{"formula": "La3Y4", "sg": "I4/mmm", "xc": "r²SCAN", "energy above the convex hull [meV/atom]": 26, "atomisation energy per atom [eV/atom]": 4.01, "Fermi-level density of states [per eV per atom]": 0.95, "γ_band [mJ/(mol K²)]": 15.68, "crystal density [g/cc]": 5.13}
{"formula": "AuGa", "sg": "I4/mcm", "xc": "r²SCAN", "energy above the convex hull [meV/atom]": 67, "atomisation energy per atom [eV/atom]": 3.28, "Fermi-level density of states [per eV per atom]": 0.19, "γ_band [mJ/(mol K²)]": 0.90, "crystal density [g/cc]": 9.52, "formation enthalpy with spin-orbit coupling [eV/atom]": -0.163}
{"formula": "rhombohedral Sc2AsTe", "sg": "R3m, #160", "xc": "r²SCAN", "energy above the convex hull [meV/atom]": 82, "atomisation energy per atom [eV/atom]": 4.76, "Fermi-level density of states [per eV per atom]": 0.58, "γ_band [mJ/(mol K²)]": 5.48, "crystal density [g/cc]": 5.28, "formation enthalpy with spin-orbit coupling [eV/atom]": -1.462}
{"formula": "zinc-blende MgSe", "sg": "F-43m, #216", "case": "P = 0.5 GPa", "xc": "PET-OMAD-S (machine-learned potential)", "mean linear thermal expansivity at 300 K [ppm/K]": 6.652, "mean Gruneisen parameter ⟨γ⟩ (300 K)": 0.634, "C_p at 300 K [J/(mol K)]": 46.24, "entropy at 298.15 K [J/(mol K)]": 69.30, "experiment": "MgSe (phase not stated) at ambient pressure: standard entropy 62.8 J/(mol K) (298 K); MgSe (rock salt, Fm-3m) at ambient pressure: heat capacity 47.98 J/(mol K) (298 K)"}
{"formula": "tetragonal MoV4", "sg": "I4/m, #87", "case": "fixed MoFe4 cell", "xc": "PBEsol+DMFT", "γ_el [mJ/(mol K²)]": 18.145}
{"formula": "orthorhombic Mg5ZnGa6", "sg": "Immm, #71", "xc": "r²SCAN", "energy above the convex hull [meV/atom]": 70, "atomisation energy per atom [eV/atom]": 2.35, "Fermi-level density of states [per eV per atom]": 0.32, "γ_band [mJ/(mol K²)]": 9.2, "crystal density [g/cc]": 4.66}
{"formula": "tetragonal Ca4Ga2N", "sg": "I41/amd, #141", "xc": "r²SCAN", "energy above the convex hull [meV/atom]": 5, "atomisation energy per atom [eV/atom]": 3.38, "Fermi-level density of states [per eV per atom]": 0.29, "γ_band [mJ/(mol K²)]": 4.76, "crystal density [g/cc]": 3.24}
{"formula": "hafnon (HfSiO4)", "xc": "PBEsol", "mean linear thermal expansivity at 300 K [ppm/K]": 2.757, "mean Gruneisen parameter ⟨γ⟩ (300 K)": 0.739, "C_p at 300 K [J/(mol K)]": 101.04, "entropy at 298.15 K [J/(mol K)]": 91.20, "experiment": "linear thermal expansion coefficient 3.6 10⁻⁶/K (298 to 1573 K, XRD)"}